Electron carriers in Ga₂Se₅ (space group I4/m) was studied in HSE06 with spin–orbit coupling, where its highest power factor over relaxation time (with a coefficient of at least 100 microvolt per K, 300 K) equals 19 ×10¹⁰ W/(m K² s).
The (331) surface of AgCu₃I₄ (space group P4̄3m) was studied in r2SCAN meta-GGA, where its surface energy equals 0.13 J/m².
Li₂CuPuCl₈ (space group P1̄) was studied in HSE06 hybrid DFT, where its calculated least direct gap equals 2.39 eV.
Within r2SCAN meta-GGA, TbErAg2Se4 (space group Cmm2) is found to have a distance to the next valence band of 0.38 eV.
Within HSE06 hybrid DFT, lead magnesium niobate (Pb₃MgNb₂O₉) (space group Cm) is found to have a calculated least direct gap of 3.76 eV, a calculated band gap with spin-orbit coupling of 3.35 eV and a calculated least direct gap with spin-orbit coupling of 3.64 eV. When Pb3MgNb2O9 (alloy, Pm-3m) is measured, the band gap is 3.41 eV (spectroscopic ellipsometry).
Bi4(Te2O10)(IO3)2Cl2 (space group Cc) was studied in r2SCAN meta-GGA, where its mean electron effective mass equals 2.60 electron masses.
Within r2SCAN meta-GGA, Pd₈Si₂Te (space group C2/m) is found to have a width of hyperbolic range of 0.00 eV and a mean interband ε2 from 800 to 2500 nm of 37.
Cu₂P (space group Fm3̄m) was studied in r2SCAN+rVV10, where its density equals 6.57 g/cm³, its cohesive energy equals 4.05 eV/atom and its states at Fermi level equals 0.378 per eV per atom. As measured, Cu2P (phase not stated) has a density of 6.4 g/cm³.